In experiments on RuO2 (P42/mnm), the Sommerfeld coefficient is 5.13 mJ/(mol K²) (from 1.1 to 10 K, from the heat capacity, on a single crystal).
Q: What does PBEsol+DMFT give for tetragonal RuO2 (ruthenia) [P42/mnm, tetragonal] (remark: doubtful: the result may have an error that comes from the set-up or the analysis)?
A: The electronic heat capacity coefficient is 13.323 mJ/(mol K²).

Task: estimate the r2SCAN result for Mn3RuRh12 [P4/mmm].
Answer: distance to the convex hull 12 meV atom⁻¹, crystal binding energy relative to isolated atoms 5.24 eV per atom, DOS at EF 1.00 per eV per atom, Sommerfeld constant without mass enhancement 37.6 mJ/(mol K²) and ρ_calc 11.36 g/cm^3

Task: estimate the r2SCAN result for monoclinic La3Au2Sn2 [C2/m, monoclinic].
Answer: distance to the convex hull 22 meV atom⁻¹, crystal binding energy relative to isolated atoms 4.51 eV per atom, DOS at EF 0.79 per eV per atom, Sommerfeld constant without mass enhancement 12.95 mJ/(mol K²), ρ_calc 8.53 g/cm^3 and formation energy E_f calculated with spin–orbit coupling (SOC) -0.928 eV per atom

Task: estimate the r2SCAN result for orthorhombic ordered In1.5Ga0.5Sn [Cmmm, orthorhombic].
Answer: distance to the convex hull 106 meV atom⁻¹, crystal binding energy relative to isolated atoms 2.65 eV per atom, DOS at EF 0.44 per eV per atom, Sommerfeld constant without mass enhancement 3.12 mJ/(mol K²), ρ_calc 6.75 g/cm^3 and formation energy E_f calculated with spin–orbit coupling (SOC) 0.106 eV per atom

Task: estimate the PBEsol, harmonic, at constant volume result for hexagonal KAu5 [P6/mmm, hexagonal] (element: Au).
Answer: harmonic Cv(298 K) from PBEsol 146.4 J/(mol K)

Task: estimate the r2SCAN result for monoclinic MgPt3Si2 [C2/m, monoclinic].
Answer: distance to the convex hull 74 meV atom⁻¹, crystal binding energy relative to isolated atoms 5.42 eV per atom, DOS at EF 0.28 per eV per atom, Sommerfeld constant without mass enhancement 4.02 mJ/(mol K²), ρ_calc 11.49 g/cm^3 and formation energy E_f calculated with spin–orbit coupling (SOC) -0.710 eV per atom

Measurements on InSe (phase not stated) find a density of 5.56 g/cm³.
Q: What does r2SCAN+rVV10 give for orthorhombic InSe (indium(II) selenide) [Pmmn, orthorhombic]?
A: The distance to the convex hull is 72 meV atom⁻¹, the crystal binding energy relative to isolated atoms is 3.26 eV per atom, the DOS at EF is 0.14 per eV per atom, the Sommerfeld constant without mass enhancement is 0.64 mJ/(mol K²) and the ρ_calc is 5.87 g/cm^3.

Task: estimate the PBEsol+DMFT result for the (001) surface of Rh2B [Pnnm] (4.7 Å film).
Answer: electronic heat capacity coefficient 20.850 mJ/(mol K²)

Q: What does r2SCAN give for monoclinic Ta2Nb3C4 [C2/m, monoclinic]?
A: The distance to the convex hull is 33 meV atom⁻¹, the crystal binding energy relative to isolated atoms is 7.97 eV per atom, the DOS at EF is 0.28 per eV per atom, the Sommerfeld constant without mass enhancement is 5.85 mJ/(mol K²), the ρ_calc is 10.37 g/cm^3 and the formation energy E_f calculated with spin–orbit coupling (SOC) is -0.672 eV per atom.

Q: What does r2SCAN give for monoclinic ScHf3Ge4 [Pm, monoclinic]?
A: The distance to the convex hull is 9 meV atom⁻¹, the crystal binding energy relative to isolated atoms is 5.56 eV per atom, the DOS at EF is 0.43 per eV per atom, the Sommerfeld constant without mass enhancement is 8.16 mJ/(mol K²), the ρ_calc is 9.86 g/cm^3 and the formation energy E_f calculated with spin–orbit coupling (SOC) is -0.734 eV per atom.

Q: What does r2SCAN give for monoclinic Sc4GaAsSe2 [P2/m, monoclinic]?
A: The distance to the convex hull is 55 meV atom⁻¹, the crystal binding energy relative to isolated atoms is 4.84 eV per atom, the DOS at EF is 0.24 per eV per atom, the Sommerfeld constant without mass enhancement is 4.48 mJ/(mol K²) and the ρ_calc is 4.83 g/cm^3.

Q: What does r2SCAN give for orthorhombic CaMgInSn [Pmmm, orthorhombic]?
A: The distance to the convex hull is 103 meV atom⁻¹, the crystal binding energy relative to isolated atoms is 2.78 eV per atom, the DOS at EF is 0.33 per eV per atom, the Sommerfeld constant without mass enhancement is 3.16 mJ/(mol K²), the ρ_calc is 4.94 g/cm^3 and the formation energy E_f calculated with spin–orbit coupling (SOC) is -0.417 eV per atom.

Q: What does r2SCAN give for trigonal Sr2Al7 [P-3m1, trigonal]?
A: The distance to the convex hull is 74 meV atom⁻¹, the crystal binding energy relative to isolated atoms is 3.39 eV per atom, the DOS at EF is 0.42 per eV per atom, the Sommerfeld constant without mass enhancement is 9.00 mJ/(mol K²) and the ρ_calc is 3.07 g/cm^3.

Task: estimate the r2SCAN result for orthorhombic DyIrSi [Pnma, orthorhombic].
Answer: phonon contribution to the entropy (T = 50 K) 11.7 J/(mol K), phonon contribution to the entropy (T = 100 K) 36.3 J/(mol K), phonon contribution to the entropy (T = 200 K) 75.0 J/(mol K), phonon contribution to the entropy (T = 298 K) 101.7 J/(mol K), phonon contribution to the entropy (T = 600 K) 151.8 J/(mol K) and phonon contribution to the entropy (T = 1000 K) 189.6 J/(mol K)

Task: estimate the r2SCAN result for rhombohedral ScZrZn17 [R3m, rhombohedral].
Answer: distance to the convex hull 0.0 meV atom⁻¹, crystal binding energy relative to isolated atoms 2.03 eV per atom, DOS at EF 0.20 per eV per atom, Sommerfeld constant without mass enhancement 8.7 mJ/(mol K²) and ρ_calc 7.38 g/cm^3

Q: What does r2SCAN+rVV10 give for amorphous Sb30P8Te62 (at.%) (remark: a learned potential made the glass)?
A: The vibrational entropy (300 K) is 5.91 k_B per atom and the zero-point vibrational energy is 18.9 meV atom⁻¹.

Q: What does r2SCAN+U give for trigonal Ba3Ta2VO9 [P-3m1, trigonal]?
A: The phonon contribution to the entropy (T = 50 K) is 26 J/(mol K), the phonon contribution to the entropy (T = 100 K) is 94 J/(mol K), the phonon contribution to the entropy (T = 200 K) is 232 J/(mol K), the phonon contribution to the entropy (T = 298 K) is 344 J/(mol K), the phonon contribution to the entropy (T = 600 K) is 574 J/(mol K) and the phonon contribution to the entropy (T = 1000 K) is 759 J/(mol K).

Q: What does r2SCAN give for cubic LaYIn2 [Fm-3m, cubic]?
A: The distance to the convex hull is 28 meV atom⁻¹, the crystal binding energy relative to isolated atoms is 3.83 eV per atom, the DOS at EF is 0.47 per eV per atom, the Sommerfeld constant without mass enhancement is 4.44 mJ/(mol K²) and the ρ_calc is 6.61 g/cm^3.

Task: estimate the PBEsol+DMFT result for tetragonal WFe2Ni [P4/mmm, tetragonal] (pressure: 7.5 GPa).
Answer: electronic heat capacity coefficient 18.880 mJ/(mol K²)

Q: What does r2SCAN give for Ag2Pd3Se6 [C2/m]?
A: The distance to the convex hull is 49 meV atom⁻¹, the crystal binding energy relative to isolated atoms is 3.26 eV per atom, the DOS at EF is 0.46 per eV per atom, the Sommerfeld constant without mass enhancement is 11.9 mJ/(mol K²) and the ρ_calc is 7.19 g/cm^3.

Q: What does PBEsol+DMFT give for B2 CoGa?
A: The electronic heat capacity coefficient is 3.716 mJ/(mol K²).

Task: estimate the r2SCAN result for monoclinic Ba5AgAu [P21/m, monoclinic].
Answer: distance to the convex hull 32 meV atom⁻¹, crystal binding energy relative to isolated atoms 2.65 eV per atom, DOS at EF 0.89 per eV per atom, Sommerfeld constant without mass enhancement 14.70 mJ/(mol K²), ρ_calc 4.86 g/cm^3 and formation energy E_f calculated with spin–orbit coupling (SOC) -0.294 eV per atom

Task: estimate the PBEsol+DMFT result for B19 TiAu martensite (-2% isotropic strain within the (100) plane).
Answer: electronic heat capacity coefficient 14.240 mJ/(mol K²)

Q: What does r2SCAN give for rhombohedral Pb8Zn(BO3)6 [R-3, rhombohedral]?
A: The phonon contribution to the entropy (T = 50 K) is 135 J/(mol K), the phonon contribution to the entropy (T = 100 K) is 317 J/(mol K), the phonon contribution to the entropy (T = 200 K) is 607 J/(mol K), the phonon contribution to the entropy (T = 298 K) is 822 J/(mol K), the phonon contribution to the entropy (T = 600 K) is 1280 J/(mol K) and the phonon contribution to the entropy (T = 1000 K) is 1666 J/(mol K).